Computed values

[DFT-r2SCAN] tetragonal La-Ag-Ga-Al compound LaAgGa2Al4 in P4/mmm: superconducting gap parameter Δ = 0.024 meV, London penetration length = 61 nm, ξ = 4100 nm, phonon-enhanced Sommerfeld coefficient = 7.0 mJ/(K² mol of formula units), DOS at E_F summed over both spin channels = 0.27 per eV per atom, plasma energy ħω_p = 3.8 eV
[DFT-r2SCAN] tetragonal barium nickel antimonide (BaNi2Sb2) in I4/mmm: λ_dip (reflectance) = 440 nm, dip reflectivity R_dip = 29 %
[r2SCAN+DMFT at 600 K with a fixed double counting, paramagnetic] GdFeSb3 in Pbcm: DMFT spectral gap in the paramagnetic state = 0.0 eV, maximum instantaneous local moment along a single axis (DMFT) = 1.86 μB, largest persistent on-site moment along one axis in the paramagnetic DMFT solution = 0.68 μB
[DFT-HSE06] SnGe5N8 in F-43m: calculated energy gap = 3.04 eV
[r2SCAN+rVV10] monoclinic rubidium potassium sodium iodide (Rb3K2NaI6) in C2/m: formation energy from the elements = -1.65 eV per atom
[DFT-r2SCAN] hexagonal ordered Ni3Sn0.5Ge0.5 in P-6m2: spectral reflectance R(λ) at 450 nm = 49 %, spectral reflectance R(λ) at 550 nm = 59 %, spectral reflectance R(λ) at 633 nm = 60 %, spectral reflectance R(λ) at 650 nm = 60 %
[r2SCAN+rVV10] Y6SnSb2Te3 in C2/m: calculated energy gap = 0.00 eV
[HSE06 + spin-orbit coupling] orthorhombic rubidium gold telluride (RbAuTe) in Pmma: thermoelectric power of the undoped crystal parallel to the a axis at 900 K = -218 μV/K, Seebeck coefficient along b at zero doping and T = 900 K = -79 μV/K, undoped c-axis Seebeck coefficient at 900 K = -359 μV/K
[DFT-HSE06] rhombohedral Y4Ti3GeO14 in R-3m, aluminum-on-germanium substitution (Al_Ge): (1+/2+) double donor level above the valence band = 0.84 eV, (1+/2+) double donor level below the conduction band = 3.65 eV, (1-/1+) transition level above the valence band = 0.99 eV, (1-/1+) transition level below the conduction band = 3.50 eV
[r2SCAN+U+rVV10] trigonal cesium sodium nickel bromide (Cs2NaNiBr6) in P-3m1: principal EFG component V_zz at the Br site = 32.5 ×10²¹ V/m², η_Q(Br) = 0.06, magnitude of C_Q(Br) = 243 MHz, max. NQR freq. (Br) = 122 MHz
[optB88-vdW] trigonal hafnium zirconium tin telluride (HfZrSnTe6) in P3m1 (remark: without LO-TO splitting): highest optical phonon frequency at Γ = 203 cm-1
[r2SCAN + spin-orbit coupling] rhombohedral calcium platinum oxide (Ca2Pt3O8) in R-3m, conduction-band electrons: thermoelectric power at 600 K and a carrier density of 1e+18 cm⁻³ = -762 μV/K, thermoelectric power at 600 K and a carrier density of 1e+19 cm⁻³ = -564 μV/K, thermoelectric power at 600 K and a carrier density of 1e+20 cm⁻³ = -365 μV/K, thermoelectric power at 600 K and a carrier density of 1e+21 cm⁻³ = -165 μV/K
[r2SCAN+rVV10] monoclinic gallium zirconium bromide (GaZrBr5) in C2/c: distance to the convex hull = 101 meV atom⁻¹, cohesive energy = 3.55 eV per atom, crystallographic density D_x = 3.63 g/cc
[r2SCAN+rVV10] ZnBeTe2 in Pmc21, at 600 K: median mean free path of heat-carrying phonons = 66 nm, thermal-conductivity-weighted median phonon group velocity = 2.1 km s⁻¹, median relaxation time of heat-carrying phonons = 27 ps
[DFT-r2SCAN] trigonal Bi2S3 (bismuth trisulfide) in P31c: conduction-band effective mass = 0.25 m₀; vs experiment: Bi2S3 (Pnma): electron mass 0.76 m_e (polycrystal, 3.4e+19 carriers per cm³, 295 K)
[r2SCAN + spin-orbit coupling] Ba2MnTaO6 in I4/mmm: anisotropy constant K = 0.95 MJ/m³, anisotropy energy E_ani = 0.80 meV per magnetic atom
[DFT-HSE06] zinc blende gallium(III) arsenide in F-43m, selenium-on-arsenic substitution complexed with the arsenic vacancy (Se_As–V_As) (remark: Se_As–v_As can rearrange into a lower defect): metastable (1+/2+) double donor level above the valence band = 0.60 eV, metastable (1+/2+) double donor level below the conduction band = 0.75 eV
[DFT-r2SCAN] tetragonal Sc-Rh-In compound Sc5RhIn4 in P4/mmm: spontaneous magnetization = 0.026 T, spin polarisation P(E_F) = 10 %
[r2SCAN shifted to the HSE06 gap] trigonal thallium calcium cadmium fluoride (Tl3CaCd2F9) in P-3m1: long-wavelength limit of the optical refractive index n_∞ = 1.73, high-frequency dielectric constant = 2.98, index of refraction at 589 nm = 1.76, Δn (long-wavelength limit) = 0.001, refractive-index anisotropy at 589 nm = 0.001, Abbe's number = 35
[r2SCAN with hybrid band edges] amorphous Nb2Zr2O9 on monolayer WSe2 (remark: a learned potential made the glass; this method failed its lab check): conduction band offset (insulator relative to the semiconductor) = 0.132 eV, valence band offset (barrier for holes) = 3.449 eV
[DFT-HSE06] tetragonal PbSn4SeTe4 in I4mm: calculated energy gap = 0.35 eV
[DFT-r2SCAN] Al0.49Y0.24Hf0.18Zr0.09O1.635 glass (remark: a learned potential made the glass): zero-frequency dielectric constant = 14.506
[DFT-HSE06] monoclinic sodium zinc chloride (NaZnCl3) in C2/c: calculated energy gap = 5.82 eV
[DFT-r2SCAN] NaGeNbO5 in C2/c: d_NN(Ge–O) = 1.75 Å, d_NN(Nb–O) = 1.94 Å, d_NN(Na–O) = 2.33 Å